DFT results

PET-OMat-S (machine-learned potential) run on tetragonal Fe6PtGe in P4/mmm finished: E_form = -0.08 eV atom⁻¹
r2SCAN run on monoclinic CsUNbO6 in P2_1/c finished: E_form = -3.03 eV atom⁻¹
r2SCAN run on Zr2ON2 in P-3m1 finished: E_form = -2.29 eV atom⁻¹
vdW-DF2 run on orthorhombic Ni2CuPb in Pmmn (remark: doubtful: it includes the strain energy of another functional's geometry) finished: E_form = 0.32 eV atom⁻¹
r2SCAN run on monoclinic Na2InTiS4 in P2/m finished: E_form = -1.32 eV atom⁻¹
r2SCAN run on orthorhombic YCu3Zn2 in Cmmm finished: E_form = -0.29 eV atom⁻¹
LAK run on trigonal Cs2KNb3O9 in P3m1 (remark: doubtful: it includes the strain energy of another functional's geometry) finished: E_form = -2.73 eV atom⁻¹
r2SCAN+rVV10 run on orthorhombic Mg2GeSe4 in Pnma finished: E_form = -0.99 eV atom⁻¹
LAK run on trigonal SrCd2Sb2 in P-3m1 finished: E_form = -0.61 eV atom⁻¹
BLYP run on Si2ON2 in Cmc21 finished: E_form = -1.59 eV atom⁻¹; vs experiment: formation enthalpy = -888 kJ/mol, or -1.84 eV/atom (powder, 298.15 K, Knudsen-cell mass spectrometry)
r2SCAN run on monoclinic SrCO3 (strontium carbonate) in C2/m finished: E_form = -2.42 eV atom⁻¹; vs experiment: SrCO3 (Pnma): formation enthalpy = -1218.4 kJ/mol (298 K)
r2SCAN run on tetragonal Fe2CoNiN in P4/mmm finished: E_form = -0.06 eV atom⁻¹